DFT results

Task: estimate the r2SCAN+rVV10 result for the (10-10) face of Ba1 Cd1 O1 Te1 (P6₃mc).
Answer: surface semilocal electron affinity 2.56 eV and surface semilocal ionisation energy 4.74 eV

Q: What does r2SCAN+rVV10 give for CH₅NTeZn (Pbca)?
A: The volume is 12.2 Å³/atom.
As measured, it has a volume of 13.10 Å³/atom (293 K, diffraction).

Q: What does r2SCAN give for GaSb(110) covered by Mo?
A: The interface energy is 0.936 J/m².

Q: What does r2SCAN give for the Mg-Au-Bi compound MgAu₂Bi (P4/mmm)?
A: The shear modulus is 18.4 GPa, the Young's modulus is 51.5 GPa, the Poisson ratio is 0.40, the density is 12.5 g/cm³, the hydrostatic bulk modulus is 83.7 GPa and the universal anisotropy index is 0.62.

Task: estimate the DD-RSH-CAM result for an interstitial H atom (Hᵢ) in yttrium molybdenum oxide (Y₂Mo₄O₁₅) (P2₁/c) (remark: further charges may be stable).
Answer: transition level above valence band (+1/0) 4.37 eV and transition level below conduction band (+1/0) 2.26 eV

Q: What does r2SCAN+rVV10 give for amorphous BC:H (12 at.% B, 79 at.% C and 9 at.% H, ρ = 2.801 g/cm³) (remark: a learned potential made the glass; the glass is under strong stress; this method failed its lab check; its conductivities tend to be low)?
A: The Allen-Feldman thermal conductivity at 300 K is 2.03 W/(m K) and the thermal diffusivity at 300 K is 0.969 mm²/s.

Task: estimate the HSE06+D3(BJ) result for a sheet of Hf1 Se1 Te1 (P2₁/m) (2-layer stack).
Answer: calculated band gap 0.41 eV

Q: What does r2SCAN give for the Y-Ni-Ga compound Y₂Ni₁₆Ga (R3m)?
A: The formation energy is -0.21 eV/atom.

Task: estimate the r2SCAN+U+rVV10 result for rubidium nickel chloride (Rb₃Ni₂Cl₈) (C2).
Answer: mean Bader basin volume (Rb) 27.7 Å³, mean Bader basin volume (Ni) 11.9 Å³ and mean Bader basin volume (Cl) 32.6 Å³

Task: estimate the r2SCAN result for a defect pair of Be on the Ga site and Mg on the Ga site (BeGa–MgGa) in wurtzite GaN (P6₃mc).
Answer: transition level above valence band (-1/-2) 0.55 eV

Q: What does r2SCAN give for the La-Pt-Zn compound LaPt₄Zn (F-43m)?
A: The absorption of a small sphere in water (400 to 700 nm) is 12 μm²/μm³ and the absorption of a small sphere in water (700 to 1350 nm) is 4.9 μm²/μm³.

Task: estimate the r2SCAN result for lanthanum gold indium germanide (La₂Au₃InGe₄) (P-4m2).
Answer: states at the Fermi level 0.30 per eV per atom

Task: estimate the r2SCAN result for Ag2MgGeS4 (I-4) (at 300 K).
Answer: cubic forces at classical thermal displacements percent of harmonic 22, four phonon percent of heat carrying phonons scattering 31 and tunnelling percent of conductivity 22

Q: What does PET-OMat-S (machine-learned potential) give for orthorhombic NaBF₄ (at a pressure of 3 GPa)?
A: The volume is 11.4 Å³/atom.
In experiments on NaBF4 (Cmcm) at ambient pressure, the volume is 12.11 Å³/atom (diffraction).

Q: What does r2SCAN give for lanthanum thulium oxide (LaTmO₃) (Pnma)?
A: The field gradient Vzz (La) is -15.1 ×10²¹ V/m², the field gradient's asymmetry (La) is 0.45, the quadrupole coupling size (La) is 75.0 MHz and the highest NQR line (La) is 15.7 MHz.

Task: estimate the r2SCAN result for the Sc-Ru-Tl compound Sc₂RuTl (P4/mmm).
Answer: formation energy -0.55 eV/atom